Computed values

LaAlSi$_2$ (space group P-3m1) by r²SCAN+rVV10 → volume per atom 21.6 Å3/atom; vs expt.: volume = 21.80 Å³/atom (diffraction)
LaBiF6 (space group Pm) by HSE06 hybrid DFT → calculated minimum direct energy gap 6.62 eV, crystallographic density D$_x$ 6.73 g/cc, energy relative to the most stable decomposition products 21 meV atom⁻¹
NaBi (space group P4/mmm) by GGA-PBE → volume per atom 29.0 Å3/atom
cubic K2SiF6 (space group Fm-3m), at 3 GPa by GGA-PBEsol (remark: without LO-TO splitting) → highest-frequency Γ mode without LO–TO splitting 735 1/cm; vs expt.: K2SiF6 (cubic, Fm-3m) at ambient pressure: highest zone-centre phonon = 722 cm⁻¹ (powder, infrared and INS)